Simulation summary

crystal, space group, system, functional, remark, result, measured
trigonal Zr₂NbC₃ (zirconium niobium carbide), "P3̄m1, #164", -, "PBEsol, quasi-harmonic to first order, at constant pressure, with the electrons' part, if any", -, heat capacity at constant pressure at 300 K by PBEsol 114.0 J/(mol K), -
cubic carbon (C), "Fd3̄m, #227", at 8 GPa, DFT-PBE, -, mean linear thermal expansion coefficient at 300 K 0.983 10⁻⁶/K; mean Grüneisen parameter at 300 K 0.744; heat capacity at constant pressure at 300 K 6.177 J/(mol K); entropy at 298.15 K 2.335 J/(mol K), "C (Fd-3m) at ambient pressure: standard entropy 2.38 J/(mol K) (298.15 K, evaluated compilation); C (diamond, Fd-3m) at ambient pressure: linear thermal expansion coefficient 1 10⁻⁶/K (298 K), Grüneisen parameter 1.1 (293 K, from expansion), heat capacity 6.01 J/(mol K) (300 K)"
hexagonal niobium(IV) carbide (NbC), "P6̄m2, #187", -, DFT-PBEsol, -, entropy at 298.15 K 38.94 J/(mol K), NbC (Fm-3m): standard entropy 8.9 cal/(mol K) (298 K)
antifluorite dipotassium telluride (K2Te), -, -, DFT-PBEsol, -, mean linear thermal expansion coefficient at 300 K 27.46 10⁻⁶/K; mean Grüneisen parameter at 300 K 1.282; heat capacity at constant pressure at 300 K 75.93 J/(mol K); entropy at 298.15 K 144.51 J/(mol K), -
Li2CdF4, C2/m, -, "PBEsol, harmonic, at constant volume", -, harmonic heat capacity at 298 K by PBEsol 148.4 J/(mol K), -
rock-salt lutetium(III) nitride (LuN), -, -, DFT-PBEsol, -, mean linear thermal expansion coefficient at 300 K 8.004 10⁻⁶/K; mean Grüneisen parameter at 300 K 1.697; heat capacity at constant pressure at 300 K 41.78 J/(mol K); entropy at 298.15 K 46.92 J/(mol K), -
tetragonal CdInGaTe₄ (cadmium indium gallium telluride), "I4̄, #82", -, DFT-PBEsol, -, mean linear thermal expansion coefficient at 300 K 9.610 10⁻⁶/K; mean Grüneisen parameter at 300 K 0.686; heat capacity at constant pressure at 300 K 170.59 J/(mol K); entropy at 298.15 K 318.29 J/(mol K), -
tetragonal platinous sulfide (PtS), "P4₂/mmc, #131", at 5 GPa, DFT-PBEsol, -, lowest optical phonon at the zone centre (negative if imaginary) 108.5 cm⁻¹; mean linear thermal expansion coefficient at 300 K 2.229 10⁻⁶/K; thermal expansion coefficient across the c axis at 300 K 1.001 10⁻⁶/K; thermal expansion coefficient along the c axis at 300 K 4.686 10⁻⁶/K; mean Grüneisen parameter at 300 K 0.524; heat capacity at constant pressure at 300 K 42.62 J/(mol K), "PtS (cooperite (B17), P42/mmc) at ambient pressure: heat capacity 43.4 J/(mol K) (298 K)"
NbRh3, Pm-3m, -, PET-OMAD-S (machine-learned potential), -, lowest optical phonon at the zone centre (negative if imaginary) 154.6 cm⁻¹; mean linear thermal expansion coefficient at 300 K 8.632 10⁻⁶/K; mean Grüneisen parameter at 300 K 2.345; heat capacity at constant pressure at 300 K 95.80 J/(mol K); entropy at 298.15 K 123.64 J/(mol K), -
tetragonal As2 In3 Sb1, "I4̄m2, #119", -, DFT-PBEsol, -, lowest optical phonon at the zone centre (negative if imaginary) 39.02 cm⁻¹; mean linear thermal expansion coefficient at 300 K 5.218 10⁻⁶/K; mean Grüneisen parameter at 300 K 0.603; heat capacity at constant pressure at 300 K 144.06 J/(mol K); entropy at 298.15 K 246.66 J/(mol K), -
cubic B3 In1 N4, "P4̄3m, #215", -, DFT-PBEsol, -, mean linear thermal expansion coefficient at 300 K 4.721 10⁻⁶/K; mean Grüneisen parameter at 300 K 1.377; heat capacity at constant pressure at 300 K 110.56 J/(mol K); entropy at 298.15 K 76.848 J/(mol K), -
tetragonal ordered RbI₀.₅Br₀.₅, "P4/mmm, #123", -, PET-OMAD-S (machine-learned potential), -, mean linear thermal expansion coefficient at 300 K 40.21 10⁻⁶/K; mean Grüneisen parameter at 300 K 1.584; heat capacity at constant pressure at 300 K 52.34 J/(mol K); entropy at 298.15 K 116.34 J/(mol K), -
cubic Li₄MnRh₆P₆ (lithium manganese rhodium phosphide), "Im3̄m, #229", -, "a learned potential, quasi-harmonic to first order, at constant pressure, on a structure that the potential relaxed and DFT didn't", -, heat capacity at constant pressure at 300 K by a learned potential 376 J/(mol K), -
rock-salt rubidium hydride (RbH), -, -, PET-OMAD-S (machine-learned potential), doubtful, mean linear thermal expansion coefficient at 300 K 31.74 10⁻⁶/K; mean Grüneisen parameter at 300 K 1.067; heat capacity at constant pressure at 300 K 39.94 J/(mol K); entropy at 298.15 K 64.96 J/(mol K), -
tetragonal C1 N1 Ta1 Zr1, "P4/mmm, #123", -, DFT-PBEsol, -, entropy at 298.15 K 78.84 J/(mol K), -
cubic perovskite cesium calcium tribromide (CsCaBr3), -, temperature: 300, "self-consistent phonons (a learned potential corrected by PBEsol, on DFT's structure as the potential relaxed it when warm)", -, vibrational free energy at 300 K by SCPH in a potential corrected to PBEsol -88.1 meV per atom; vibrational entropy at 300 K by SCPH in a potential corrected to PBEsol 261.5 J/(mol K); temperature from which it is stable by SCPH in a potential corrected to PBEsol 310 K, -
tetragonal As2 O1 Sr4, "I4/mmm, #139", -, "r2SCAN, harmonic, at constant volume", -, harmonic heat capacity at 298 K by r2SCAN 165.9 J/(mol K), -
trigonal Al2 As1 In1 P2, "P3m1, #156", -, DFT-PBEsol, -, lowest optical phonon at the zone centre (negative if imaginary) 54.16 cm⁻¹; mean linear thermal expansion coefficient at 300 K 3.125 10⁻⁶/K; thermal expansion coefficient across the c axis at 300 K 2.873 10⁻⁶/K; thermal expansion coefficient along the c axis at 300 K 3.629 10⁻⁶/K; mean Grüneisen parameter at 300 K 0.436; heat capacity at constant pressure at 300 K 131.58 J/(mol K), -
NaCaC2N, Cm, -, "r2SCAN, quasi-harmonic to first order, at constant pressure", -, heat capacity at constant pressure at 300 K by r2SCAN 93.0 J/(mol K), -
Rb2K3LaCl8, R-3m, -, "PET-MAD, harmonic, at constant volume, on a structure that the potential relaxed and DFT didn't", -, harmonic heat capacity at 298 K by a learned potential 339 J/(mol K), -
trigonal Li₃NdSb₂ (lithium neodymium antimonide), "P3̄m1, #164", -, "PBEsol, harmonic", -, vibrational entropy at 298 K by PBEsol 190.2 J/(mol K); lowest phonon among the waves that double the cell (negative if imaginary) by PBEsol 43 cm⁻¹; highest phonon at Γ without the LO shift by PBEsol 392 cm⁻¹; mean phonon frequency by PBEsol 203 cm⁻¹; zero-point energy by PBEsol 37.8 meV per atom; ratio of the lowest phonon gap's upper edge to its lower (1 if there is no gap) by PBEsol 1.39, -
hexagonal lutecium (Lu), "P6₃/mmc, #194", at 1.5 GPa, PET-OMAD-S (machine-learned potential), -, lowest optical phonon at the zone centre (negative if imaginary) 66.73 cm⁻¹; mean linear thermal expansion coefficient at 300 K 8.769 10⁻⁶/K; mean Grüneisen parameter at 300 K 0.896; heat capacity at constant pressure at 300 K 24.75 J/(mol K); entropy at 298.15 K 48.58 J/(mol K), "Lu (P63/mmc) at ambient pressure: heat capacity 26.9 J/(mol K) (298.15 K, evaluated compilation); Lu (hcp, P63/mmc) at ambient pressure: linear thermal expansion coefficient 9.9 10⁻⁶/K (297 K, polycrystal average), Grüneisen parameter 1.15, standard entropy 50.96 J/(mol K) (298.15 K)"
tetragonal LaRu₄Ge₄ (lanthanum ruthenium germanide), "P4/mmm, #123", element: Ge, "a learned potential, harmonic, at constant volume, on a structure that the potential relaxed and DFT didn't", -, harmonic heat capacity at 298 K by a learned potential 210.6 J/(mol K), -
zinc-blende aluminum monophosphide (AlP), "F4̄3m, #216", -, PET-OMAD-S (machine-learned potential), -, mean linear thermal expansion coefficient at 300 K 2.843 10⁻⁶/K; mean Grüneisen parameter at 300 K 0.421; heat capacity at constant pressure at 300 K 41.46 J/(mol K); entropy at 298.15 K 42.98 J/(mol K), "linear thermal expansion coefficient 4.5 10⁻⁶/K (300 K), heat capacity 42 J/(mol K) (298 K), standard entropy 47.3 J/(mol K) (zincblende, 298.15 K)"
tetragonal Pd₂ZrSi₂ (palladium zirconium silicide), "I4/mmm, #139", -, PET-OMAD-S (machine-learned potential), -, lowest optical phonon at the zone centre (negative if imaginary) 105.9 cm⁻¹; mean linear thermal expansion coefficient at 300 K 10.07 10⁻⁶/K; mean Grüneisen parameter at 300 K 2.087; heat capacity at constant pressure at 300 K 113.95 J/(mol K); entropy at 298.15 K 146.05 J/(mol K), -
Na, P63/mmc, -, PET-OMAD-S (machine-learned potential), -, mean linear thermal expansion coefficient at 300 K 50.19 10⁻⁶/K; thermal expansion coefficient across the c axis at 300 K 50.42 10⁻⁶/K; thermal expansion coefficient along the c axis at 300 K 49.74 10⁻⁶/K; mean Grüneisen parameter at 300 K 1.083; heat capacity at constant pressure at 300 K 25.73 J/(mol K); entropy at 298.15 K 47.47 J/(mol K), "Na (Im-3m): linear thermal expansion coefficient 71 10⁻⁶/K (253 to 373 K), Grüneisen parameter 1.25 (293 K, from expansion), heat capacity 28.23 J/(mol K) (single crystal, 298.15 K), standard entropy 51.21 J/(mol K) (298 K); Na (phase not stated): linear thermal expansion coefficient 71 10⁻⁶/K (mean value, solid below melting point), linear thermal expansion coefficient 71 10⁻⁶/K (mean, mostly over 0-100 C)"
rock-salt barium monotelluride (BaTe), -, -, DFT-PBEsol, -, mean linear thermal expansion coefficient at 300 K 14.75 10⁻⁶/K; mean Grüneisen parameter at 300 K 1.454; heat capacity at constant pressure at 300 K 50.18 J/(mol K); entropy at 298.15 K 100.08 J/(mol K), standard entropy 99.6 J/(mol K) (298 K)
tetragonal TbNi₂P₂ (terbium nickel phosphide), "I4/mmm, #139", -, "a learned potential, quasi-harmonic to first order, at constant pressure, on a structure that the potential relaxed and DFT didn't", -, heat capacity at constant pressure at 300 K by a learned potential 115.0 J/(mol K), -
monoclinic MgInAlO₄ (magnesium indium aluminum oxide), "C2/m, #12", -, "PBEsol, harmonic, at constant volume", -, harmonic heat capacity at 298 K by PBEsol 127.4 J/(mol K), -
hexagonal CsBaBi intermetallic, "P6₃/mmc, #194", -, "PBEsol, quasi-harmonic to first order, at constant pressure, with the electrons' part, if any", -, heat capacity at constant pressure at 300 K by PBEsol 77.4 J/(mol K), -
CaBe2Ge2-type PrNi₂As₂, -, -, "PBEsol, quasi-harmonic to first order, at constant pressure, with the electrons' part, if any", -, heat capacity at constant pressure at 300 K by PBEsol 122.0 J/(mol K), -
tetragonal C1 Hf1 N2 Ti2, "I4/mmm, #139", -, PET-OMAD-S (machine-learned potential), -, lowest optical phonon at the zone centre (negative if imaginary) 172.3 cm⁻¹; mean linear thermal expansion coefficient at 300 K 6.930 10⁻⁶/K; mean Grüneisen parameter at 300 K 1.772; heat capacity at constant pressure at 300 K 113.64 J/(mol K); entropy at 298.15 K 105.66 J/(mol K), -